{"formula": "AuClI₂Rb₄", "sg": "P1̄", "xc": "DFT (PBEsol)", "calculated energy band gap [eV]": 3.19}
{"formula": "BiCuCl4", "sg": "P4122", "xc": "hybrid DFT (HSE06)", "calculated energy band gap [eV]": 2.88}
{"formula": "BaCd₂F₈Sr", "sg": "I4̄", "xc": "hybrid DFT (HSE06)", "calculated energy band gap [eV]": 6.56}
{"formula": "Ag₀.₂₅Cu₀.₇₅AlTe₂", "sg": "I4̄2d", "case": "configurationally random alloy", "xc": "hybrid DFT (HSE06)", "calculated energy band gap [eV]": 2.18}
{"formula": "B₃Ba₃BiO₉", "sg": "R3̄", "xc": "hybrid DFT (HSE06)", "calculated energy band gap [eV]": 4.63}
{"formula": "D03 triiron silicide", "case": "-2.4% uniaxial deformation along [110]", "xc": "DFT (PBEsol)", "calculated energy band gap [eV]": 0.00, "experiment": "unstrained Fe3Si (Fm-3m): band gap = 0 eV (metallic, no gap)"}
{"formula": "B11 AuTi", "sg": "P4/nmm", "case": "+2.25% [110]/[001] shear strain", "xc": "DFT (LDA)", "calculated energy band gap [eV]": 0.00}
{"formula": "F₈Mn₃", "sg": "P2₁/c", "xc": "r2SCAN+U", "calculated energy band gap [eV]": 1.24}
{"formula": "Ag₄Cu(100) surface", "sg": "P4/nmm", "case": "8.6 Å thin film", "xc": "HSE12", "calculated energy band gap [eV]": 0.00}
{"formula": "CdI₆Sn₂", "sg": "C2/m", "case": "+1% uniaxial deformation along [100]", "xc": "DFT (LDA)", "calculated energy band gap [eV]": 1.38}
{"formula": "CuGaPt₂", "sg": "P4/mmm", "xc": "AM05", "calculated energy band gap [eV]": 0.00}
{"formula": "Mo₂S₄Se₂Si", "sg": "P3m1", "xc": "G0W0 with spin-orbit coupling", "calculated energy band gap [eV]": 1.01}
{"formula": "Hf₂Pt₂S₃Se₅", "sg": "P3m1", "case": "uniaxial strain ∥ [11̄00]: +2%, transverse dimensions constant", "xc": "HSE06+D3", "calculated energy band gap [eV]": 0.84}
{"formula": "potassium hexafluoroplatinate(V)", "sg": "R3̄m", "xc": "hybrid DFT (HSE06)", "calculated energy band gap [eV]": 1.33}
{"formula": "CuMn₂S₄", "sg": "Fd3̄m", "xc": "hybrid DFT (HSE06)", "calculated energy band gap [eV]": 0.00}
{"formula": "zircon-type scandium vanadate", "xc": "GW (G0W0@r2SCAN)", "calculated energy band gap [eV]": 4.68, "experiment": "optical gap = 3.49 eV (77 K, lowest band of the luminescence excitation spectrum)"}
{"formula": "AsPPo₃", "sg": "P2/m", "case": "periodic 1/1 multilayer", "xc": "r2SCAN+D3(BJ)", "calculated energy band gap [eV]": 0.00}
{"formula": "FeRhCoSi", "sg": "F-43m", "xc": "hybrid DFT (HSE06)", "calculated energy band gap [eV]": 0.00}
{"formula": "Br₃Se", "sg": "Cm", "case": "at a pressure of 2 GPa", "xc": "HSE06+D3", "calculated energy band gap [eV]": 2.29}
{"formula": "NiPt₂Zn₃", "sg": "P3̄m1", "xc": "DFT (r2SCAN)", "calculated energy band gap [eV]": 0.00}
{"formula": "V5CoIr4", "sg": "P4/mmm", "xc": "DFT (r2SCAN)", "calculated energy band gap [eV]": 0.00}
{"formula": "PtZnPb2O6", "sg": "R3", "case": "R3 order with 68% unlike pairs", "xc": "DFT (PBEsol)", "calculated energy band gap [eV]": 0.00}
{"formula": "Cd₇Hg₈MoSe₈Te₈", "sg": "P1", "xc": "r2SCAN+rVV10", "calculated energy band gap [eV]": 0.00}
{"formula": "As₀.₂Bi₁.₈Te₃", "sg": "R3̄m", "case": "configurationally random alloy", "xc": "hybrid DFT (HSE06)", "calculated energy band gap [eV]": 0.84}
{"formula": "BiCl₆NS₂", "sg": "Immm", "xc": "GW (G0W0@HSE06)", "calculated energy band gap [eV]": 3.04}
{"formula": "ordered Sn₀.₅Ge₀.₅", "sg": "P6₃mc", "xc": "HSE12s", "calculated energy band gap [eV]": 0.00}
{"formula": "CaMoN₂O", "sg": "P1", "xc": "hybrid DFT (HSE06)", "calculated energy band gap [eV]": 1.74}
{"formula": "Hf3TiO8", "sg": "P-1", "xc": "GW (G0W0@r2SCAN)", "calculated energy band gap [eV]": 4.89}
{"formula": "Ag₂Cl₆CsIn", "sg": "R3", "xc": "hybrid DFT (HSE06)", "calculated energy band gap [eV]": 3.07}
{"formula": "Br₂K", "sg": "C2/m", "case": "under biaxial strain of +4.5% in the (100) plane", "xc": "TASK", "calculated energy band gap [eV]": 2.93}
{"formula": "K2PtH6", "sg": "Fm-3m", "xc": "hybrid DFT (HSE06)", "calculated energy band gap [eV]": 5.04}
{"formula": "LaP₅Y₄(010) surface", "sg": "Immm", "case": "11.4 Å thin film", "xc": "optB88-vdW", "calculated energy band gap [eV]": 0.00}